{"formula": "orthorhombic OsPaCsO6", "sg": "Imma", "xc": "r2SCAN meta-GGA", "Os-site μ_spin magnitude (incl. SOC) [Bohr magnetons]": 0.49}
{"formula": "Na2RhO2F", "sg": "P-3m1", "xc": "r2SCAN meta-GGA", "E_above_hull [meV atom⁻¹]": 4, "crystal binding energy relative to isolated atoms [eV atom⁻¹]": 4.24, "density [g cm⁻³]": 5.00}
{"formula": "hexagonal LiPd (10-11) on a hexagonal Hf (0001) substrate", "xc": "r2SCAN+rVV10", "work of separation [J/m2]": 3.33, "shortest interatomic distance across the interface [Å]": 2.59, "work function of the film minus that of the substrate [eV]": -0.893}
{"formula": "film of α-Al (100) on orthorhombic KAuO2 (010)", "xc": "r2SCAN+rVV10 with HSE06 band edges", "remark": "this method failed a lab check: a barrier's change between two metals on one substrate", "barrier height Φ_Bn [eV]": 1.96, "barrier height Φ_Bp [eV]": 0.944}
{"formula": "FeTi2O2(PO4)2", "sg": "P21/c", "case": "at 600 K", "xc": "r2SCAN+U", "frequency at which the normalised accumulated lattice thermal conductivity reaches 50% [cm^-1]": 78, "frequency at which the normalised accumulated lattice thermal conductivity reaches 90% [cm^-1]": 674}
{"formula": "monoclinic Np2MgCs2Se6", "sg": "C2/m", "xc": "r2SCAN+rVV10", "electron band mass [mₑ]": 32.00}
{"formula": "orthorhombic Fe2Rb3Se4", "sg": "Pnma", "xc": "r2SCAN meta-GGA", "T_MFA [K]": 834, "Curie–Weiss temperature [K]": -149, "spin-wave bandwidth [meV]": 130, "maximum magnon velocity [km/s]": 30, "magnon velocity (minimum) [km/s]": 3.1}
{"formula": "rhombohedral RhPdCo2O6", "sg": "R3", "xc": "r2SCAN+U and HSE06", "elastic modulus c15 [GPa]": -3.0}
{"formula": "tetragonal ZnCd2MgTe4", "sg": "I-4", "xc": "DFT (PBEsol)", "softest optical mode frequency at q = 0 (negative if unstable) [cm^-1]": 39.72}
{"formula": "monoclinic Pt8Pd2Ru", "sg": "C2/m", "xc": "r2SCAN meta-GGA", "volume [Å3/atom]": 15.2}
{"formula": "orthorhombic GaNaSiS4", "sg": "Cmcm", "xc": "HSE06 hybrid DFT", "computed minimum direct band gap [eV]": 3.01, "computed band-gap energy (incl. SOC) [eV]": 2.97}
{"formula": "orthorhombic PtSrO3", "sg": "Cmcm", "case": "T = 600 K", "xc": "r2SCAN meta-GGA", "wavenumber below which modes carry 50% of the heat in a polycrystal with 100 nm grains [cm^-1]": 122, "wavenumber below which modes carry 90% of the heat in a polycrystal with 100 nm grains [cm^-1]": 378}
{"formula": "orthorhombic TaCaO2N", "sg": "Pmc2_1", "xc": "r2SCAN meta-GGA", "electron band mass [mₑ]": 0.87}
{"formula": "Mg2ScVO6", "sg": "R3", "xc": "GW (G0W0@HSE06)", "computed energy gap [eV]": 4.60}
{"formula": "Pd2Cu2Au7", "sg": "Immm", "xc": "r2SCAN meta-GGA", "CIE 1976 lightness": 81, "CIE 1976 a* coordinate": 0.00, "colour coordinate b*": 5, "CIELAB chroma C*": 5}
{"formula": "LiNbO3-type TiZnO3", "sg": "R3c", "case": "strained +0.75% in shear between [0001] and [1-100]", "xc": "HSE06+BSE", "exciton binding energy (lowest direct state) [eV]": 0.458, "refractive index at 589 nm including excitonic effects": 2.440}
{"formula": "L12 Pt3Fe", "sg": "Pm-3m", "case": "point defect Sc(Pt), substitution level 1/24", "xc": "BEEF-vdW", "remark": "not the ground state; doubtful", "total magnetization of the cell [Bohr magnetons]": 32.44}
{"formula": "β-Lu2Si2O7", "case": "point defect Nb(Si), substitution level 1/6", "xc": "HSE06 hybrid DFT", "lattice constant a [Å]": 6.735, "b-axis length [Å]": 8.978, "c lattice constant [Å]": 4.845, "doped-site bond distance d_avg, averaged over the 4 nearest neighbours [Å]": 1.911, "per-atom volume change ΔV/V_0 [%]": 3.201}
{"formula": "monoclinic CoO", "sg": "C2/m", "expt.": "CoO (Fm-3m): volume = 9.68 Å³/atom (diffraction)", "xc": "r2SCAN+U", "volume [Å3/atom]": 9.7}
{"formula": "VO(PO4)", "sg": "P4/n", "case": "Ti on V's site, in the growth that favours it most", "xc": "r2SCAN+rVV10 with HSE06 band edges", "remark": "further charges may be stable", "charge-state +2 formation energy (E_F at the VB maximum) [eV]": 0.95, "charge-state +1 formation energy (E_F at the VB maximum) [eV]": 1.51, "charge-state 0 formation energy (E_F at the VB maximum) [eV]": 2.04, "charge-state -1 formation energy (E_F at the VB maximum) [eV]": 2.97}
{"formula": "KNa2AlP2", "sg": "Ibam", "xc": "r2SCAN+rVV10", "phosphorus electric field gradient (V_zz) [×10²¹ V/m²]": -2.90, "electric field gradient asymmetry η at the phosphorus nucleus": 0.20}
{"formula": "orthorhombic K2B2S5", "sg": "Aea2", "xc": "HSE06 hybrid DFT", "computed minimum direct band gap [eV]": 3.77, "density [g cm⁻³]": 1.43, "energy relative to competing phases [meV atom⁻¹]": 6}
{"formula": "NbRh", "sg": "P4/mmm", "xc": "PBEsol+DMFT", "long-time d-shell moment in the paramagnet (maximum over sites) [Bohr magnetons]": 0.097, "max. d-shell μ_inst [Bohr magnetons]": 1.729, "effective mass enhancement": 1.123}
{"formula": "monoclinic Ta4SnCo2Se12", "sg": "C2/m", "xc": "r2SCAN+rVV10", "3d orbital population per Co atom (occupied states)": 7.8, "occupied Co 3d band centre relative to E_F [eV]": -1.90, "5s orbital population per Sn atom (occupied states)": 1.6, "occupied Sn 5s band centre relative to E_F [eV]": -6.15, "5p orbital population per Sn atom (occupied states)": 2.1, "5d orbital population per Ta atom (occupied states)": 3.8}
{"formula": "Ba2SrBi2", "sg": "P-3m1", "xc": "HSE06 hybrid DFT", "computed energy gap [eV]": 0.54}
{"formula": "TbMn2Ge2", "sg": "I4/mmm", "case": "(112) surface", "xc": "r2SCAN meta-GGA", "work function φ [eV]": 4.20}
{"formula": "orthorhombic Np2UO6", "sg": "Immm", "xc": "r2SCAN meta-GGA", "crystal binding energy relative to isolated atoms [eV atom⁻¹]": 7.16, "density [g cm⁻³]": 11.13, "SOC-corrected formation energy [eV atom⁻¹]": -3.689}
{"formula": "hexagonal Zr2S", "sg": "P6_3/mmc", "xc": "HSE06 hybrid DFT", "electronic density of states near the Fermi level (within about 0.2 eV) [states/eV per atom]": 0.315}
{"formula": "tetragonal Ga2AsBi", "sg": "I-42d", "xc": "DFT (PBEsol)", "softest optical mode frequency at q = 0 (negative if unstable) [cm^-1]": 42.82}
{"formula": "Pt3Ga/GaAs (100) Schottky contact", "xc": "r2SCAN with HSE06 band edges", "remark": "this method failed its lab check", "barrier height Φ_Bn [eV]": 0.87, "barrier height Φ_Bp [eV]": 0.35}
{"formula": "trigonal TiSc2Na2KSe6", "sg": "P-3m1", "case": "double counting: fixed, bands: pbesol, kelvin: 600", "xc": "PBEsol+DMFT at 600 K with a fixed double counting", "DMFT magnetic-ion character of the band-edge states (lesser of the two edge values, 0 if there is no gap or a broad band defines it) [%]": 0.00}
{"formula": "hexagonal W2N", "sg": "P6_3/mmc", "case": "(10-10) facet", "xc": "r2SCAN meta-GGA", "work function φ [eV]": 4.88}